Computed values

NbWSeS3 in Pm by r2SCAN+rVV10 => selenium electric field gradient (Vzz) -11.2 ×10²¹ V/m², asymmetry parameter of the electric field gradient at Se 0.57
GaInBa in C2/m, #12, (20-1)-oriented surface, top layer Ba, then Ga by r²SCAN => surface formation energy 0.49 J/m2
Co3YB2 in P6/mmm, #191 by revTPSS => m_spin(Co) 0.00 μB
Mg3ZnO4 in R-3m, at 600 K by r²SCAN => a-axis κph within one 100 nm crystallite 6.7 W/(m K), κL along b in a single 100 nm grain 6.7 W/(m K), phonon thermal conductivity in the c direction inside one 100 nm grain 3.1 W/(m K)
Ga2MgSiO6 in R3, #146 by GGA-PBEsol => enthalpy of formation -2.39 eV per atom
HfW2S2Se4 in P3m1, #156 by rev-vdW-DF2 => V/N 21.4 A^3/atom
Rh3Zn2Al in Cmmm, spin-orbit: if heavy by r²SCAN => minimum over directions of the phonon-limited resistivity ρ at 300 K (r2SCAN, with SOC correction if any) 3.79 μΩ·cm, maximum-to-minimum directional resistivity ratio from r2SCAN with any spin-orbit coupling correction 1.16, phonon-limited electrical resistivity at 77 K from the Ziman formula 0.61 μΩ·cm, (1/ρ)(dρ/dT) of the phonon-limited resistivity at 300 K in r2SCAN with any SOC correction 0.366 % per K, electron Drude lifetime τD at T = 300 K from r2SCAN, with spin–orbit correction if any 31.4 fs, Drude plasma frequency from r2SCAN, SOC-corrected where applicable 6.20 eV
Gd2CoZnAs2O2 in P-4m2 by r²SCAN => conduction-band density-of-states effective mass 0.87 m0, NC (300 K) 2e+19 cm^-3, E(next same-spin CB) − E(lowest CB) 0.59 eV, hole effective mass 0.78 m0, valence-band density-of-states effective mass 1.6 m0, effective density of states for holes at T = 300 K 5.3e+19 cm^-3
Sr2TaN3 in C2/c, Sr vacancy, site 8f at 0.24 0.2 0.86 by HSE (remark: further charges may be stable) => (2-/0) CTL above the VBM 1.10 eV, (2-/0) CTL below the CBM 2.41 eV
Sr8Sn2Si in C2/m by r²SCAN => Sr–Si nearest-neighbor distance 3.27 Å, Sr–Sn nearest-neighbor distance 3.43 Å
OsLiCl6 in C2/m, #12 by r2SCAN+rVV10 => maximum local spin magnetic moment μ_spin within a sphere 1.57 μB
BaTiO3/BaHf0.25Ge0.75O3 on SrTiO3(001) by a dielectric-dependent hybrid with spin–orbit coupling => calculated bandgap of the first layer 3.203 eV, calculated bandgap of the second layer 3.822 eV
Fe2LaGe2 in I4/mmm, #139, double counting: fixed, bands: r2scan, kelvin: 600 by r2SCAN+DMFT at 600 K with a fixed double counting, paramagnetic => Eg (DMFT, paramagnetic) 0.0 eV, largest long-lived local moment along one axis in paramagnetic DMFT 1.48 μB, largest instantaneous local magnetic moment along one axis from DMFT 2.23 μB; vs experimental value: Fe2LaGe2 (I4/mmm): band gap = 0 eV (a metal, no gap)
Li2B4O7 in I41cd, #110 by GGA-PBE => C33 39.7 GPa, C44 53.5 GPa, C66 54.3 GPa; vs experimental value: C33 = 56.8 GPa (tetragonal (4mm), single crystal), C44 = 57.8 GPa (single crystal, 298 K), C66 = 46 GPa (single crystal)
anatase TiO2 in I41/amd, #141, vacancy–H defect pair (V_Ti–H_i) by HSE (remark: the host may rearrange around v_Ti–H_i(+1); the host may rearrange around v_Ti(0)) => complex binding energy (positive means attraction) for Fermi level at the host's own trapped hole's level 0.82 eV
SnCs2Cl5Br in I4mm, #107 by GGA-PBEsol => static εr 6.5
PtSrN in P42/mmc, #131 by r²SCAN => density of states at the Fermi level 0.29 per eV per atom
TiMgNaCl6 in C2/c, #15 by r2SCAN+U => energy above the convex hull 0.0 meV per atom, theoretical density 2.39 g cm⁻³
Yb6Cu16Al7 in Fm-3m by r²SCAN => Al 3p electron count per atom (filled states) 2.6, Al 3p-band center vs. EF (occupied states) -2.97 eV
I4/mcm W5Si3(110) on P3121 AlAsO4(01-12) by r2SCAN+rVV10 with HSE06 band edges (remark: this method failed a lab check: a barrier's change between two metals on one substrate) => n-type barrier height 1.34 eV, p-type barrier height 4.89 eV
Pm-3m PdCu3(100) on P4/nmm BaHfN2(001) by r2SCAN+rVV10 with HSE06 band edges (remark: this method failed a lab check: a barrier's change between two metals on one substrate) => n-type barrier height 1.19 eV, p-type barrier height 0.95 eV
Cr2InRbO8 in C2/m, #12 by r2SCAN shifted to the HSE06 gap => long-wavelength refractive index 1.92, high-frequency dielectric constant 3.68, n at 589 nm 1.99, long-wavelength Δn 0.055, Δn at 589 nm 0.057, V-number 17
ZrYAs in I4/mmm, #139 by HSE12 => calculated Eg 0.00 eV
VZnAgO4 in I-4, #82, p-type carriers by HSE06 with spin–orbit coupling (remark: The holes are so heavy that they may hop rather than move in bands, which the calculation assumes) => Seebeck coefficient at 300 K and a carrier concentration of 1e+18 cm⁻³ 834 μV/K, Seebeck coefficient at 300 K and a carrier concentration of 1e+19 cm⁻³ 635 μV/K, Seebeck coefficient at 300 K and a carrier concentration of 1e+20 cm⁻³ 437 μV/K, Seebeck coefficient at 300 K and a carrier concentration of 1e+21 cm⁻³ 239 μV/K